Simulation summary

According to r2SCANh, LaAsS in Pnma has a volume of 24 Å³ per atom.

At the r²SCAN level, NbTcSi in P6̄2m shows a volume of 15 Å³ per atom.

According to MS1, Si₂CGe in C2/m (remark: doubtful: a label or description may not fit the structure that was computed) has a volume of 16 Å³ per atom.

According to GGA-PBEsol, AlP₂ in P6/mmm has a volume of 15 Å³ per atom.

At the WC level, RbNaPH in P3m1 shows a volume of 24 Å³ per atom.

At the r2SCAN+U level, NiAs2O4 in P42/mbc shows a volume of 14 Å³ per atom.

According to r²SCAN, Sr2Mg15Al2 in R-3m has a volume of 25 Å³ per atom.

At the r2SCAN+rVV10 level, GeWO5 in P-1 shows a volume of 11 Å³ per atom.

According to r2SCAN+rVV10, rocksalt thulium monosulfide has a volume of 20 Å³ per atom.

At the optB88-vdW level, Rh₅Au in P4/mmm shows a volume of 15 Å³ per atom.

According to r2SCAN+rVV10, Ba4AgGa5Se12 in P-4 has a volume of 28 Å³ per atom.

According to PET-MAD-S 1.6 (machine-learned potential), Cs₂K₂Cd₄As₃P in Cm has a volume of 32 Å³ per atom.

According to r²SCAN, GdIrIn in P6̄2m has a volume of 22 Å³ per atom.

At the CHGNet 0.3.0 (machine-learned potential) level, Hg2STe in P-4m2 (+1% biaxial strain in the (001) plane) shows a volume of 32 Å³ per atom.

According to r²SCAN, Ti₂Ta₃B₆ in Cmmm has a volume of 10 Å³ per atom.

According to PET-MAD-S 1.6+D3(BJ) (machine-learned potential), 3R-gallium selenide has a volume of 24 Å³ per atom. In the lab, GaSe (P63/mmc) shows a volume of 24.24 Å³/atom (diffraction).

According to r2SCAN+rVV10, BaLa₅Bi₆ in C2/m has a volume of 38 Å³ per atom.

At the GGA-PBEsol level, OsPdAs in F-43m shows a volume of 16 Å³ per atom.

According to r²SCAN, YCuZnSi₂ in I4̄m2 has a volume of 16 Å³ per atom.

At the PET-OMat-S (machine-learned potential) level, defect chalcopyrite CdGa2Se4 in I-4 shows a volume of 27 Å³ per atom. In the lab, it shows a volume of 25.28 Å³/atom (diffraction).

At the GGA-PBEsol level, Li₅MgHf₁₈N₂₄ in P3̄m1 shows a volume of 11 Å³ per atom.

At the GGA-PBEsol level, Hf₃GaB₃Bi₂ in P321 shows a volume of 17 Å³ per atom.

According to r2SCAN+D4, W₂₆S₅₃ in P1 has a volume of 19 Å³ per atom.

At the LAK level, B20 manganese monosilicide in P2₁3 shows a volume of 12 Å³ per atom. In the lab, it shows a volume of 11.82 Å³/atom (diffraction).